Computed values

HSE06 + spin-orbit coupling run on ZrGeTe3Se (space group Cmc21), electrons finished: Seebeck coefficient at 300 K (doping 1e+18 per cm³) = -493 μV/K, Seebeck coefficient at 300 K (doping 1e+19 per cm³) = -298 μV/K, Seebeck coefficient at 300 K (doping 1e+20 per cm³) = -130 μV/K, Seebeck coefficient at 300 K (doping 1e+21 per cm³) = -31 μV/K
r²SCAN run on Li2CN2 (space group R-3) finished: bulk modulus = 32 GPa
HSE run on IrHgTlCl6 (space group P312) finished: theoretical band gap = 2.85 eV
GGA-PBEsol run on HfZrO2Se2 (space group Pmm2), at 2.5 GPa (remark: without LO-TO splitting) finished: highest zone-center phonon = 506 cm⁻¹
r²SCAN+rVV10 run on AuPS2 (space group Pm) finished: exfoliation energy = 21.4 meV/Å², exfoliation energy = 95 meV/atom, layer step in vacuum level = 0.27 eV
r²SCAN run on LaCoNiGe2 (space group I-4m2) finished: interband ε2 (3 eV) = 11, interband ε2 (5 eV) = 11
r²SCAN run on Sc6AsS3 (space group C2/m) finished: density = 3.57 g/cm³, energy above competing phases = 47 meV/atom, cohesive energy = 5.15 eV/atom, states at Fermi level = 0.40 per eV per atom
r²SCAN run on 4H-SiC (space group P63mc), Al on Si's site next to a vacancy of C finished: binding energy (positive if they attract) (Al_Si(-1) + v_C(+2) → Al_Si–v_C(+1)) = 1.57 eV, binding energy (positive if they attract) (Al_Si(-1) + v_C(+1) → Al_Si–v_C(0)) = 1.22 eV, binding energy (positive if they attract) (Al_Si(-1) + v_C(0) → Al_Si–v_C(-1)) = 0.58 eV, binding energy (positive if they attract) (Al_Si(-1) + v_C(-1) → Al_Si–v_C(-2)) = 0.25 eV
r²SCAN run on Zr2BaO5 (space group C2/m) finished: rms displacement at 298 K (Ba, a) = 0.151 Å, rms displacement at 298 K (Ba, b) = 0.081 Å, rms displacement at 298 K (Ba, c) = 0.103 Å, rms displacement at 298 K (Zr, a) = 0.069 Å, rms displacement at 298 K (Zr, b) = 0.060 Å, rms displacement at 298 K (Zr, c) = 0.073 Å
r²SCAN run on PrNiZn (space group P-62m) finished: permittivity at 633 nm (ε1) = 0.00, permittivity at 633 nm (ε2) = 19
r²SCAN run on CrB-type CaSi, -3% uniaxial deformation along [100] finished: phonon-limited resistivity at 300 K = 28.7 μΩ cm; vs observed: unstrained CaSi (Cmcm): resistivity = 282 μΩ cm (polycrystal, 273 K)
r²SCAN+U and HSE06 run on VTa2Ba3O9 (space group P-3m1) finished: strongest infrared line = 239 cm-1, strongest infrared line's intensity = 4618 km/mol, total infrared intensity = 16376 km/mol, highest polar longitudinal frequency = 796 cm-1
r²SCAN+rVV10 run on UScBa3S6 (space group R-3c) finished: mean Bader charge (Ba) = 1.48 e, mean Bader charge (Sc) = 1.81 e, mean Bader charge (U) = 1.89 e, mean Bader charge (S) = -1.36 e
MS-B86bl run on Ir5MoSi4 (space group P4/mmm) finished: density of states within about 0.2 eV of the Fermi level = 0.412 states/eV per atom
SG4 run on CrAgLiO4 (space group I-4) finished: volume = 14.5 Å³ per atom
r²SCAN run on lanarkite-type MoPb2O5 finished: rms displacement along one axis at 298 K (Pb) = 0.122 Å, rms displacement along one axis at 298 K (Mo) = 0.112 Å, rms displacement along one axis at 298 K (O) = 0.160 Å
HSE run on Ca2CoNi2 (space group C2/m) (remark: not the ground state) finished: theoretical band gap = 0.00 eV
r²SCAN run on Co2Nb4N (space group Fd-3m) finished: nearest neighbours (Nb–N) = 2.17 Å, nearest neighbours (Nb–Co) = 2.51 Å
optB88-vdW run on L21 InPd2Ti finished: lowest optical phonon at the zone centre (negative if imaginary) = 85.72 cm⁻¹
r²SCAN run on half-Heusler CoTiAs, 8 GPa finished: lowest optical phonon at the zone centre (negative if imaginary) = 274.2 cm⁻¹, mean lattice thermal conductivity at 300 K = 41.45 W/(m K), mean lattice thermal conductivity at 300 K with a single isotope of each element = 42.58 W/(m K)
r²SCAN run on CrMgO4 (space group C2/m), (001) surface plane, outermost layer 2 O, subsurface Mg, from the bulk band edges finished: surface electron affinity = 5.05 eV
r²SCAN+rVV10 shifted to the HSE06 gap run on UY2Rb2S6 (space group C2/m) finished: refractive index at long wavelengths = 2.03, electronic permittivity = 4.14, refractive index at 589 nm = 2.10, birefringence at long wavelengths = 0.136, birefringence at 589 nm = 0.164, Abbe number = 20
LDA run on YHBrI (space group P6_3mc), ultrathin sheet, 3L finished: theoretical smallest direct gap = 2.947 eV
r²SCAN run on Ni2PaH6 (space group P6/mmm) finished: mean Bader basin volume (Pa) = 19.9 Å³, mean Bader basin volume (Ni) = 10.9 Å³, mean Bader basin volume (H) = 4.4 Å³
r²SCAN run on In4Pd6Ba (space group P-6m2) finished: colour CIELAB (L*) = 80, colour CIELAB (a*) = 1, colour CIELAB (b*) = 5, colour CIELAB (C*) = 5
PET-OMAD-S (machine-learned potential) run on Al4Ni3Fe (space group P4/mmm), -1.2% isotropic strain within the (100) plane finished: lowest optical phonon at the zone centre (negative if imaginary) = 122.5 cm⁻¹
r²SCAN+rVV10 run on MoSe2 (space group R-3m) finished: volume = 20.3 Å³ per atom
r²SCAN and r²SCAN+rVV10 run on MgNaSb (space group P4/nmm) finished: electronic permittivity = 7.66, ionic permittivity = 7.13, refractive index = 2.77, birefringence = 0.280, reflectance below the gap = 0.220, electronic polarisability = 13.4 Å³ per formula unit
r²SCAN run on Sn2Au2Ba (space group P4/nmm) finished: volume = 26.4 Å³ per atom; vs observed: volume = 25.76 Å³/atom (273 K, diffraction)
r²SCAN run on iron-phosphorus glass (84 at.% Fe and 16 at.% P) (remark: a learned potential made the glass) finished: harmonic heat capacity (100 K) = 0.244 J/(g K), harmonic heat capacity (150 K) = 0.338 J/(g K), harmonic heat capacity (200 K) = 0.389 J/(g K), harmonic heat capacity (250 K) = 0.418 J/(g K), harmonic heat capacity (300 K) = 0.435 J/(g K), harmonic heat capacity (400 K) = 0.454 J/(g K)
r²SCAN run on Al5CoTi2 (space group P4/mmm), 3 GPa finished: magnetic moment = 0.19 μB per atom
GGA-PBEsol run on Pd6Ge2S (space group P-62m), (10-10) surface plane, 6.0-Å-thick slab finished: density of states within about 0.2 eV of the Fermi level = 0.319 states/eV per atom